Simulation summary

* R-Nb2O5 (C2/m), +1% axial strain in the [010] direction: DFT-PBEsol static εr 26.7 [experiment: unstrained Nb2O5 (amorphous): static permittivity = 40]
* RbK3Zn2As2H2 (Pm), -2.4% uniaxial strain along [001]: DFT-PBEsol static εr 10.3
* Pb3SnGe4Te8 (R3m): r2SCAN+rVV10 static εr 205.8
* monoclinic Li2LaScTe4 (P2/m): DFT-PBEsol (remark: doubtful) static εr 25.5
* orthorhombic Ca2ThS4 (Cmmm), -1.5% axial strain in the [001] direction: DFT-PBEsol static εr 11.8
* orthorhombic NaSrVF6 (P2_12_12_1): r2SCAN+U, with HSE06's ε∞ static εr 7.2
* monoclinic Bi10Mo3O24 (C2): DFT (r2SCAN) static εr 31.5
* Mg3CdO4 (Pmmm), +0.75% uniaxial strain along [100]: DFT-PBEsol static εr 17.4
* monoclinic Cs2MgZnSTe2 (Cm): DFT (r2SCAN) static εr 8.8
* orthorhombic InCrSe3 (Pnma): r2SCAN+rVV10 and PBEsol+U static εr 11.7
* Au2AlGaO4 (R-3m): r2SCAN+D3(BJ)-ATM static εr 11.8
* monoclinic GaAlN2 (Cm): DFT (r2SCAN) static εr 9.0
* rutile GeO2 (P4_2/mnm), applied [001]–[100] shear of +3.6%: SOGGA static εr 14.0 [experiment: unstrained GeO2 (P42/mnm): static permittivity = 14.5 (single crystal, in the basal plane, infrared reflectance)]
* PdCrSbO6 (P42nm): r2SCAN+U and PBEsol+U static εr 13.9
* tetragonal Zn2GeTe4 (I-42m): r2SCAN and r2SCAN+rVV10 static εr 11.7
* 51R-SiC (R3m): DFT (r2SCAN) static εr 9.9 [experiment: SiC (phase not stated): static permittivity = 10.03]
* C7H6N4Zn (C2/c): r2SCAN and r2SCAN+rVV10 static εr 3.0
* tetragonal BaFe4Sb2O12 (I4/m): r2SCAN+U and HSE06 static εr 17.8
* In2O3 (Pbcn), +4.5% biaxial strain in the (001) plane: DFT (r2SCAN) (remark: doubtful) static εr 17.0
* monoclinic Cu2Ga2TeSe3 (C2): DFT (r2SCAN) static εr 12.6
* hexagonal La3AgSiS7 (P6_3): DFT (r2SCAN) static εr 15.2
* monoclinic NaLi3Sr2S4 (Cm): DFT-PBEsol static εr 9.7
* Sr2GaNbO6 (I4/m): DFT-PBEsol static εr 30.4
* SrLaAuTeSe2 (Cmcm): r2SCAN and r2SCAN+rVV10 static εr 15.5